Calculated properties

| formula | symmetry | system | experiment | functional | remark | volume [Å³/atom] |
|---|---|---|---|---|---|---|
| PbSn2MgS4 | #10 | - | - | r²SCAN | - | 24 |
| Si7C6Ge | #160 | under 2 GPa | - | r2SCAN+rVV10 | - | 12 |
| Pd2Ge | #139 | - | - | DFT-LDA | - | 16 |
| ScCu2As2 | #164 | - | - | r²SCAN | - | 17 |
| MgCdZn2Si3As6S | P1 | - | - | r2SCANh | - | 22 |
| HfZr3Au2 | #99 | - | - | vdW-DF-cx | - | 20 |
| InGa4Al3As8 | #160 | - | - | HSE | - | 24 |
| TiMoSe4 | Cm | - | - | r2SCAN+D3(BJ) | - | 21 |
| AlO(NO3) | #62 | - | - | r²SCAN | - | 13 |
| YZrBi | I4/mmm | - | - | r2SCAN+SOC | - | 26 |
| PbGe2Te4 | #166 | - | - | rev-vdW-DF2 | - | 29 |
| KLiCdS2 | #119 | - | - | r²SCAN | - | 23 |
| NiSn4 | #70 | - | - | r²SCAN | - | 24 |
| L10 NiFe | P4/mmm | - | volume 11.49 Å³/atom (diffraction) | OFR2 | - | 11 |
| LiPaNpO6 | #163 | - | - | r²SCAN | - | 13 |
| In4GaAs5 | #82 | - | - | HSE | - | 27 |
| K2AgYb3S6 | #12 | - | - | r²SCAN | doubtful | 24 |
| LaNiSn2 | #63 | under biaxial strain of +1.6% in the (001) plane | - | r²SCAN | - | 24 |
| CdNi2O4 | I41/amd | - | - | r2SCAN+U+rVV10 | - | 11 |
| C15H11ClO4 | P21 | - | - | r2SCAN+rVV10 | - | 10 |
| MgCu2VTe4 | #121 | - | - | PET-OMat-S (machine-learned potential) | - | 29 |
| NaZn2Cr2O10H3 | #12 | - | - | r2SCAN+rVV10 | - | 10 |
| LaGaO2 | #12 | - | - | r²SCAN | - | 18 |
| CaCdF4 | I41/amd | - | - | r2SCAN+rVV10 | - | 13 |
| AgCu2NiCl6 | #2 | - | - | r2SCAN+U | - | 21 |
| TiPd6In | #123 | - | - | r²SCAN | - | 15 |
| CaZrGeO5 | #15 | - | - | r²SCAN | - | 13 |
| Sc2NiAs | #38 | under biaxial strain of -1% in the (001) plane | - | GGA-PBEsol | - | 17 |
| NH4N2SO2F5 | #11 | - | - | r2SCAN+rVV10 | - | 10 |
| KCuHfTe3 | #63 | - | - | r2SCAN+rVV10 | - | 29 |
| TiCoNiZn | F-43m | - | - | r2SCAN+rVV10 | - | 12 |
| CaNi2P2 | I4/mmm | - | - | GGA-PBEsol | - | 14 |